First-principles data

r²SCAN gives the Mg-Ta-Ru-Rh compound MgTaRuRh in F-43m an unscreened Drude plasma frequency ħω_p of 1.73 eV, an energy of the lowest-lying plasmon of 16.95 eV, a percentage of solar radiation absorbed by an opaque slab of 45 %, a daylight transmittance of a 10 nm film of 24 % and an interband ε$_2$ averaged over 800–2500 nm of 40.
r2SCAN+rVV10 gives amorphous 38.7Si$_3$N$_4$·61.3AlN (remark: a learned potential made the glass; this method failed its lab check; its conductivities tend to be low) an Allen-Feldman thermal conductivity at 600 K of 1.84 W/m-K.
HSE06 predicts that the calcium gallium oxide Ca$_6$Ga$_2$O in P2$_1$/c has a maximum absolute site-projected moment within Ga spheres of 0.19 μB.
r²SCAN gives La$_2$Fe$_2$Ge$_2$C in C2/m a bulk modulus K of 81 GPa.
r2SCAN+rVV10 gives C$_8$H$_{10}$Cd$_2$N$_4$O$_{10}$S in P-1 a bulk modulus K of 22 GPa.
rev-vdW-DF2 gives hexagonal antiperovskite Ba$_3$SbN in P6$_3$/mmc a theoretical density of 5.62 g/cm3 and an energy relative to the most stable decomposition products of -129 meV/atom.
r²SCAN gives the Y-Cu-In compound Y$_4$Cu$_3$In in R-3m an Y 4d orbital occupancy per atom of 2.2, an occupied Y 4d band centre relative to E$_F$ of -1.98 eV, a Cu 3d orbital occupancy per atom of 9.7, an occupied Cu 3d band centre relative to E$_F$ of -3.09 eV, an In 5s orbital occupancy per atom of 1.2 and an occupied In 5s band centre relative to E$_F$ of -5.97 eV.
r²SCAN gives the yttrium rhodium antimonide Y$_2$Rh$_{12}$Sb$_7$ in P-3 an Y-site V$_{zz}$ of -0.84 ×10²¹ V/m² and a quadrupole asymmetry parameter for yttrium of 0.00.
r²SCAN predicts that the Sr-Ni-Ir-Sn compound Sr$_2$NiIr$_3$Sn$_4$ in P-4m2 has a density of states at the Fermi level with spin-orbit coupling of 0.69 per eV per atom.
r²SCAN predicts that Mg4NiCu2 in R-3m has an enthalpy of formation of -0.04 eV/atom.
PBEsol gives Ag substituting for Ru (site 5 of 5) in Ru5Co in P-3m1 (10% Ag) a spin polarization near the Fermi level of -3.32 %.
r2SCANh predicts that the strontium indium phosphide SrIn$_2$P$_2$ in P6$_3$/mmc has an average volume per atom of 26.2 Å³ per atom. In the lab, it shows a volume of 25.86 Å³/atom (90 K, diffraction).
PET-OMat-S (machine-learned potential) predicts that the Ti-Fe compound Ti$_4$Fe in I4/m has an enthalpy of formation of -0.16 eV/atom.
r2SCAN+U+rVV10 predicts that RbCoFe2Cl8 in P-1 has a minimum iron–chlorine bond distance d$_{min}$ of 2.22 angstrom, a minimum cobalt–chlorine bond distance d$_{min}$ of 2.40 angstrom and a minimum rubidium–chlorine bond distance d$_{min}$ of 3.29 angstrom.
r²SCAN gives diffusion of interstitial P in ordered crystalline InGaZnO$_4$ (+5 charge state) (remark: In r2SCAN a form with the displaced host atom further from the guest, or the host further rearranged, lies up to 0.3 eV below the lowest compact form) an energy barrier for migration along [0 1 0] of 2.42 eV, an upper limit of the migration energy within the (0 0 1) plane of 2.59 eV and an upper-bound migration barrier for 3D percolation of 4.98 eV.
r2SCAN with HSE06 band edges predicts that interstitial Ba in BaIn2O4 in P21/c (remark: further charges may be stable) has a N$_{unpaired}$ (q = +2) of 0.00 and a N$_{unpaired}$ (q = +1) of 1.